Simulation summary

HSEsol predicts that α-magnesium hydride in P42/mnm has a calculated bandgap of 4.61 eV.

HSE06 hybrid DFT gives CaAgSb in Pnma a calculated bandgap of 0.42 eV.

PET-OMAD-S (machine-learned potential) predicts that K4HF3 in Pm-3m has a bulk modulus of 26 GPa.

AM05 gives MgGeN2 (magnesium germanium nitride) in P3m1 (-0.75% biaxial strain in the (0001) plane) an E_strain of 1.284 meV/atom and an average in-plane normal stress (+ tensile, − compressive) of -2.299 GPa.

SevenNet-l3i5 (machine-learned potential) predicts that HfPtSi in F-43m (+0.75% biaxial strain in the (111) plane) has a cell volume per atom of 19.0 Å³ per atom. Measurements on unstrained HfPtSi (Pnma) find a volume of 15.91 Å³/atom (diffraction).

the RPA on the volume (on PBEsol's orbitals) gives SiB3 (silicon triboride) in P2/m an equilibrium volume V_0 within the random phase approximation (RPA) of 10.23 Å³ per atom.

r2SCAN meta-GGA gives Nb2GaC MAX phase in P63/mmc an E_form of -0.63 eV per atom.

r2SCAN meta-GGA gives LaFe2P2 in I4/mmm a highest magnetic moment on any atom of 2.35 Bohr magnetons, a μ_0M of 0.00 T, a spin polarization ratio at the Fermi energy (absolute value) of 0.0 % and a min(E_non-FM) − E_FM of -108 meV per magnetic atom.

DFT (PBEsol) gives NbH in I4/mmm (-1.5% biaxial strain in the (001) plane) (remark: without LO-TO splitting) an ω_max(Γ) of 1487 1/cm.

r2SCAN meta-GGA predicts that TiW2C3 in R3m has a net spin moment of 0.00 μB/atom.

r2SCAN+rVV10 predicts that Ca2SnCl6 in P-31m has a calculated bandgap of 3.86 eV.

PBEsol+DMFT at 600 K with a fixed double counting, paramagnetic gives Cs2CoP2 in Cmcm (double counting: fixed, kelvin: 600) a paramagnetic DMFT band gap of 0.0 eV, a DMFT mass enhancement 1/Z of 6.5, a Sommerfeld parameter γ per f.u. in dynamical mean-field theory (DMFT) of 55.7 mJ/(mol K²), a largest long-lived local moment along one axis in paramagnetic DMFT of 1.0 Bohr magnetons and a largest single-axis instantaneous local moment from dynamical mean-field theory of 1.45 Bohr magnetons.

DFT (PBEsol) gives Y2TlAg in Fm-3m a density of states N(E) averaged over approximately E_F ± 0.4 eV of 0.835 states/eV per atom, an isotropic shear modulus μ (Hill approximation) of 29.08 GPa, an E_VRH of 76.65 GPa, a frequency of the highest optical mode at Γ in the computed cell of 143.2 1/cm, an excess enthalpy over a mechanical mixture of Pm-3m YTl and Pm-3m YAg of -13.96 meV/atom and a Voigt-Reuss-Hill Poisson ratio ν_VRH of 0.318.

DFT (PBEsol) predicts that SrPd3Be2 in P6/mmm has a lowest principal resistivity ρ_min at 300 K (phonon scattering only) of 4.70 micro-ohm cm, an electrical resistivity anisotropy ratio (max/min) of 3.55, a phonon-limited electrical resistivity at 77 K from the Ziman formula of 1.38 micro-ohm cm, a relative temperature coefficient of the electron-phonon resistivity, d(ln ρ)/dT, at 300 K of 0.39 % per K, a Drude scattering time τ at 300 K of 19.8 fs and a plasma frequency (PBEsol) of 5.23 eV.

HSE06 with charge correction, with the valence edge from PBE+U shifted to HSE06 gives 10-nm-thick Ga20In16N36 containing Ba–O pairs a defect energy level relative to the valence band maximum of 0.6620 eV.

HSE06 hybrid DFT predicts that AgNiF3 in Cmcm has a calculated minimum direct energy gap of 3.97 eV.

r2SCAN meta-GGA predicts that fcc aluminum (-0.75% biaxial strain in the (001) plane) (remark: doubtful: the k-mesh, or the interpolation on it, may be too coarse) has a cell volume per atom of 15.7 Å³ per atom. When unstrained Al (Fm-3m) is measured, the volume is 16.60 Å³/atom (diffraction).

r2SCAN meta-GGA predicts that AcTcSi in P4/nmm has a minimum over directions of the r2SCAN phonon-limited resistivity ρ at 300 K of 71.29 micro-ohm cm, a resistivity anisotropy ρ_max/ρ_min (r2SCAN) of 1.31, a Ziman resistivity ρ_e-ph at T = 77 K (r²SCAN) of 14.86 micro-ohm cm, a temperature coefficient of the phonon-limited resistivity at 300 K in r2SCAN of 0.35 % per K, a τ_Drude (300 K, r2SCAN) of 8.5 fs and a plasma energy ħω_p (r2SCAN) of 2.73 eV.

r2SCAN+rVV10 gives Rb2IrInH6 in Fm-3m a cell volume per atom of 14.5 Å³ per atom.

DFT-LDA gives cristobalite-type boron phosphate in I-4 (+0.5% biaxial strain in the (001) plane) (remark: doubtful) a harmonic mean of the directional hole effective masses of 2.321 mₑ.

DFT (PBEsol) gives M'-yttrium tantalate a shortest distance between tantalum and a neighbouring atom of 1.870 Å.

a study of an altermagnet's splitting in HSE06 (with r2SCAN+U's k-mesh correction) gives Sm2MnFeO6 in P21/c (remark: from a coarse k-mesh) a mean AM spin splitting at the HSE06 level of 0.126 eV.

r2SCAN+rVV10 gives LuIn8P9S36 in I-4 an E_form of -0.54 eV per atom.

HSE06 hybrid DFT gives Ba2InTaO6 (barium indium tantalate) in Fm-3m a calculated minimum direct energy gap of 5.97 eV, a density of 7.77 g cm⁻³ and a formation energy ΔE_cp relative to the most competing phases of -65 meV/atom.